{"formula": "orthorhombic Co1 La2 Mg4 Rh1", "sg": "#38", "xc": "r2SCAN meta-GGA", "stiffness coefficient c44 [GPa]": 23.3, "stiffness coefficient c55 [GPa]": 30.4, "stiffness coefficient c66 [GPa]": 52.1}
{"formula": "orthorhombic Al2 Co1 Y1", "sg": "#63", "xc": "PBEsol+DMFT", "long-time d-shell moment in the paramagnet (maximum over sites) [μB]": 0.132, "largest instantaneous d-shell magnetic moment [μB]": 1.368, "QP mass enhancement": 1.154}
{"formula": "SC16 aluminum arsenide", "case": "at the lattice parameters of GaAs", "xc": "M06-SX", "theoretical lowest direct bandgap [eV]": 1.166, "lab value": "unstrained AlAs (zinc blende, F-43m): smallest direct gap 2.9 eV (photoresponse of surface barrier contact)"}
{"formula": "Cs2TbHoS4", "sg": "P-3m1", "xc": "HSE06 hybrid DFT", "remark": "4f levels left out", "theoretical band gap Eg [eV]": 3.1}